Simulation summary

Cu2 Ir1 Rh1 (No. 129) | r2SCAN meta-GGA | magnetization M 0.00 Bohr magnetons per atom
P1 S3 Sc8 Te3 (No. 166) | r2SCAN meta-GGA | EFG tensor eigenvalue V_zz for P -0.33 ×10²¹ V/m² | EFG asymmetry parameter η at the P site 0.00 | EFG tensor eigenvalue V_zz for Te 6.12 ×10²¹ V/m² | EFG asymmetry parameter η at the Te site 0.91 | EFG tensor eigenvalue V_zz for S -0.79 ×10²¹ V/m² | EFG asymmetry parameter η at the S site 0.62
GaAl2P3 (P3m1), -2.4% biaxial strain in the (0001) plane | HSE06 hybrid DFT | calculated bandgap energy 2.01 eV
Ga2 Ni1 Sm1 (No. 65) | r2SCAN meta-GGA | Δa/a (%) per 1% ΔV/V 0.33 | per cent change in b-axis length for a unit-cell volume change of 1 per cent 0.26 | percent expansion of the c axis for 1% volume expansion 0.41
NaTi3F10 (Fdd2) | r2SCAN+U | magnetization M 0.21 Bohr magnetons per atom
Bi1 O6 Sc1 Zn2 (No. 146) | r2SCAN meta-GGA | EFG tensor eigenvalue V_zz for Bi 2.77 ×10²¹ V/m² | EFG asymmetry parameter η at the Bi site 0.00 | magnitude of C_Q(Bi) 28.2 MHz | highest pure quadrupole resonance frequency of bismuth 4.70 MHz | EFG tensor eigenvalue V_zz for Sc 0.80 ×10²¹ V/m² | EFG asymmetry parameter η at the Sc site 0.00
InHf4Te8 (R-3m) | r2SCAN+rVV10 | spectral extent of optical hyperbolicity 0.20 eV | ⟨ε_2^inter⟩ (800–2500 nm) 7.1
Mn1 Ta2 V3 (No. 166) | MACE-MPA-0 (machine-learned potential) | lowest optical phonon frequency at Γ (imaginary shown as negative) 137.0 1/cm
As3 Pd3 Sr2 (No. 71) | r2SCAN meta-GGA | ε_1 at 633 nm 0.77 | imaginary dielectric function ε_2(633 nm) 12
Mg2 Pb1 Te4 Zn1 (No. 6), +1.5% [100] uniaxial strain | PET-MAD-S 1.6 (machine-learned potential) | E_strain 0.744 meV/atom | σ (uniaxial, tension positive) 0.470 GPa
W6Cu7 (R-3m), +2% uniaxial strain along [1-100] | DFT (PBEsol) | density of states within about 0.4 eV of the Fermi energy 0.707 states/eV per atom | E_strain 2.903 meV/atom | σ (uniaxial, tension positive) 3.977 GPa
C3 Ti2 Zr2 (No. 12) | DFT (PBEsol) | density of states within about 0.2 eV of the Fermi energy 0.435 states/eV per atom
barium copper sulfur fluoride (No. 129), structure from r2SCAN relaxation | r2SCANh | calculated minimum direct energy gap 2.58 eV [observed: band gap = 3.2 eV (298 K, bulk sample, undoped)]
amorphous Fe0.68Si0.16Zr0.16 alloy | r2SCAN meta-GGA (remark: a learned potential made the glass; this method failed its lab check) | κ_ph at 300 K 0.72 W/mK
Cu1 Ti3 (No. 221) | DFT-LDA | atomic volume 14.6 Å3/atom [observed: Cu1 Ti3 (P4/mmm): volume = 15.53 Å³/atom (diffraction)]
Ag1 Al2 Ru2 Ti1 (No. 65) | PET-OMat-S (machine-learned potential) | lowest optical phonon frequency at Γ (imaginary shown as negative) 116.7 1/cm
Ag1 Bi1 Ca1 Se3 (No. 11) | r2SCAN shifted to the HSE06 gap with spin–orbit coupling | calculated absorption onset energy minus bandgap 0.35 eV | energy at which direct absorption first reaches 10 per micrometre 1.93 eV | direct contribution to the absorption coefficient at 589 nm 16 per μm | ideal PCE at 0.5 μm absorber thickness (direct transitions only) 23.1 %
Mg2GeSiN4 (Pmn21) | r2SCAN meta-GGA | shear modulus 92.7 GPa | modulus of elasticity 236 GPa | Poisson's ratio (μ) 0.27 | mass density 3.83 g/cc | bulk modulus −V(∂P/∂V) 174 GPa | universal anisotropy 0.61
lutetium scandate (No. 194) | r2SCAN meta-GGA | m_h* (ab plane) 2.4 m0 | hole eff. mass (c direction) 0.76 m0
LaOF (P4/nmm) | r2SCAN+rVV10 | shear modulus 59 GPa | modulus of elasticity 154 GPa
BaAuPb3 (I4mm) | AM05 (remark: without LO-TO splitting) | highest Γ-point phonon frequency 130 1/cm
Ge1 Li2 Mg1 Te4 (No. 82) | HSE06 hybrid DFT (remark: doubtful) | electron effective mass m* 0.53 m0
Ge1 In1 Sn2 Te4 (No. 10), Mössbauer hyperfine parameters of 119Sn | r2SCAN+rVV10 | mean IS (vs. CaSnO3 or SnO2) 3.36 mm/s
Al2TeS5 (P1) | an optimally tuned hybrid (PBE-based, with a spin-orbit correction) | calculated E_g^dir − E_g (optimally tuned hybrid) 0.19 eV
LiNaAlGaS4 (I-4) | TM | reciprocal of the direction-averaged inverse hole effective mass 0.729 m0 | ΔH_mix relative to LiNaAl2S4 (I-4) and LiNaGa2S4 (I-4) 1.557 meV/atom
Ba1 F4 Mo1 O1(001) surface (No. 57), F-terminated, with BaMoF2 beneath, from the bulk band edges | r2SCAN+U | surface ionisation energy 5.62 eV
KCeTe4 (P4/nbm) | r2SCAN+rVV10 | spontaneous magnetization 0.056 T
As1 Ca4 O1 Sb1 (No. 107), free holes | r2SCAN with spin–orbit coupling | peak τ-scaled power factor σS²/τ at 300 K under the constraint abs(S) ≥ 100 μV K⁻¹ 4.7 ×10¹⁰ W/(m K² s)
F5 N2 Sb1 (No. 71) | PBEsol+D3 (remark: doubtful: it relaxed to a cell whose proportions differ from the given one's by over 8%) | lowest optical phonon frequency at Γ (imaginary shown as negative) 61.86 1/cm
ScGa2AlN4 (P-42m), -0.8% biaxial strain in the (100) plane | r2SCAN meta-GGA | length of lattice vector c 4.489 angstrom | mass density 4.689 g/cc | mean nearest-neighbour distance 1.939 angstrom | distance from aluminum to the closest atom in its first coordination shell 1.902 angstrom | first-shell Al bond distance (max.) 1.902 angstrom | (100) out-of-plane strain 0.950 %
AgS2O6F2 (P21/c) | r2SCAN meta-GGA | E_hull 0.0 meV/atom | cohesive energy of the solid 3.83 eV/atom | mass density 3.09 g/cc
Hg1 Ir4 Tl3 (No. 123) | MACE-MPA-0 (machine-learned potential) | atomic volume 18.0 Å3/atom